Compound & Space group & Case & Method & Result & experiment \\
\hline
SnO & P213, #198 & - & PBEsol & minimum optical phonon frequency ω_min at the Γ point (imaginary modes negative) 81.87 cm^-1; lattice thermal conductivity (κxx + κyy + κzz)/3 at 300 K 4.768 W/(m K); average κL at 300 K (isotopically pure) 4.852 W/(m K) & - \\
CaMgZn2Al & I-4m2, #119 & -1.5% equibiaxial strain in (001) & r2SCAN & minimum optical phonon frequency ω_min at the Γ point (imaginary modes negative) 112.2 cm^-1 & - \\
kotulskite (PdTe) & P63/mmc, #194 & -1.2% equibiaxial strain in (10-10) & r2SCAN & minimum optical phonon frequency ω_min at the Γ point (imaginary modes negative) 65.00 cm^-1; electron-phonon coupling strength λ 0.745; electronic mean free path ℓ at 300 K 4.725 nm & unstrained PdTe (P63/mmc): electron–phonon coupling constant = 0.7 (polycrystal, by McMillan's formula, McMillan formula from Tc and a Debye temperature of 200 K) \\
Os2O5 & C2/m, #12 & - & r2SCAN & minimum optical phonon frequency ω_min at the Γ point (imaginary modes negative) 141.1 cm^-1 & - \\